Calculated properties

rhombohedral Sr7Y6SF30 (R-3) | r2SCAN meta-GGA | constant-volume heat capacity (Cv, 50 K) 176 J/(mol K) | constant-volume heat capacity (Cv, 100 K) 488 J/(mol K) | constant-volume heat capacity (Cv, 200 K) 840 J/(mol K) | constant-volume heat capacity (Cv, 298 K) 964 J/(mol K) | constant-volume heat capacity (Cv, 600 K) 1060 J/(mol K) | constant-volume heat capacity (Cv, 1000 K) 1082 J/(mol K)
monoclinic RbLi2Ga2(BO3)3 (P2/c) | r2SCAN meta-GGA | constant-volume heat capacity (Cv, 50 K) 54 J/(mol K) | constant-volume heat capacity (Cv, 100 K) 116 J/(mol K) | constant-volume heat capacity (Cv, 200 K) 207 J/(mol K) | constant-volume heat capacity (Cv, 298 K) 269 J/(mol K) | constant-volume heat capacity (Cv, 600 K) 360 J/(mol K) | constant-volume heat capacity (Cv, 1000 K) 398 J/(mol K)
hexagonal SrAu3Ni2 (P6/mmm) | PBEsol+DMFT | electronic specific-heat coefficient γ 24.018 mJ/(mol K²)
NiAs-type IrSn (P63/mmc) | r2SCAN meta-GGA | entropy at 298.15 K 79.44 J/(mol K)
TiAl (Pmma) | DFT (PBEsol) | lowest zone-centre optic mode frequency (negative when imaginary) 145.1 cm^-1 | linear CTE α_avg (300 K) 9.697 ppm/K | Grüneisen γ(300 K) 1.444 | molar heat capacity at constant pressure and 300 K 46.40 J/(mol K) | entropy at 298.15 K 49.32 J/(mol K); vs experimental value: TiAl (P4/mmm): linear thermal expansion coefficient 11 10⁻⁶/K (296 to 1273 K), heat capacity 48.6 J/(mol K), standard entropy 12.5 cal/(mol K) (298 K)
orthorhombic CaVO3 (Pnma) | PBEsol+DMFT | electronic specific-heat coefficient γ 8.950 mJ/(mol K²); vs experimental value: Sommerfeld coefficient 9.25 mJ/(mol K²) (below 20 K, by heat-pulse calorimetry, on a polycrystal)
tetragonal RhCo2Ir2Al5 (P4/mmm) | PBEsol+DMFT | electronic specific-heat coefficient γ 13.01 mJ/(mol K²)
amorphous Zr0.6Ta0.23Ge0.17O2.115 | r2SCAN+rVV10 (remark: a learned potential made the glass) | vibrational entropy at 300 K 2.30 k_B per atom | ZPE 71.0 meV atom⁻¹
orthorhombic Be4CdSSe4 (Imm2) | PET-OMAD-S (machine-learned potential) | lowest zone-centre optic mode frequency (negative when imaginary) 63.90 cm^-1 | linear CTE α_avg (300 K) 6.903 ppm/K | Grüneisen γ(300 K) 0.787 | molar heat capacity at constant pressure and 300 K 206.6 J/(mol K) | entropy at 298.15 K 249.6 J/(mol K)
Ba2SiS4 (Pnma) | r2SCAN+rVV10 | constant-volume heat capacity (Cv, 50 K) 59.5 J/(mol K) | constant-volume heat capacity (Cv, 100 K) 103.6 J/(mol K) | constant-volume heat capacity (Cv, 200 K) 140.7 J/(mol K) | constant-volume heat capacity (Cv, 298 K) 156.1 J/(mol K) | constant-volume heat capacity (Cv, 600 K) 169.4 J/(mol K) | constant-volume heat capacity (Cv, 1000 K) 172.9 J/(mol K)
Mg3B7O13F boracite | r2SCAN meta-GGA | constant-volume heat capacity (Cv, 50 K) 14 J/(mol K) | constant-volume heat capacity (Cv, 100 K) 77 J/(mol K) | constant-volume heat capacity (Cv, 200 K) 211 J/(mol K) | constant-volume heat capacity (Cv, 298 K) 314 J/(mol K) | constant-volume heat capacity (Cv, 600 K) 480 J/(mol K) | constant-volume heat capacity (Cv, 1000 K) 550 J/(mol K)
orthorhombic ScZnGaSi (Pmmm) | r2SCAN meta-GGA | formation energy relative to the convex hull 84 meV atom⁻¹ | cohesive energy 3.65 eV atom⁻¹ | N(E_F) 0.38 per eV per atom | bare linear specific-heat coefficient γ_b 3.56 mJ/(mol K²) | theoretical density 5.40 g/cm3
tetragonal Ca2Rh5InP2 (P4/mbm) | r2SCAN meta-GGA | formation energy relative to the convex hull 0.0 meV atom⁻¹ | cohesive energy 4.93 eV atom⁻¹ | N(E_F) 0.25 per eV per atom | bare linear specific-heat coefficient γ_b 5.9 mJ/(mol K²) | theoretical density 7.84 g/cm3
Li2CaSiO4 (I-42m) | r2SCAN+rVV10, harmonic, at constant volume | constant-volume heat capacity at 298 K (r2SCAN, harmonic approximation) 136.0 J/(mol K)
tetragonal YZr2Ag (P4mm) | r2SCAN meta-GGA | formation energy relative to the convex hull 108 meV atom⁻¹ | cohesive energy 4.65 eV atom⁻¹ | N(E_F) 0.73 per eV per atom | bare linear specific-heat coefficient γ_b 6.92 mJ/(mol K²) | theoretical density 6.65 g/cm3
trigonal HfZr3As4 (P3m1) | r2SCAN meta-GGA | formation energy relative to the convex hull 0.0 meV atom⁻¹ | cohesive energy 5.65 eV atom⁻¹ | N(E_F) 0.33 per eV per atom | bare linear specific-heat coefficient γ_b 6.16 mJ/(mol K²) | theoretical density 7.68 g/cm3 | DFT+SOC formation energy -1.289 eV atom⁻¹